Within HSE06+D3, A15 trimolybdenum silicide (Pm3̄n, #223) is found to have a formation energy of -0.41 eV atom⁻¹. Experiment gives it a formation enthalpy of -125.2 kJ/mol (298 K, combustion calorimetry). LaIrSi (P213) was studied in DFT-r2SCAN, where its formation energy equals -1.10 eV atom⁻¹.